Calculated properties

When Gd4Lu2Al9SiO23N (C2) (site: Gd1) is calculated with PBEsol ΔSCF, scaled to measurement, the estimated position of the lowest-energy 4f–5d absorption of trivalent cerium is 2.28 eV.
When LHO pyrochlore is calculated with r²SCAN+U ΔSCF, scaled to measurement, the estimated position of the lowest-energy 4f–5d absorption of trivalent cerium is 3.42 eV.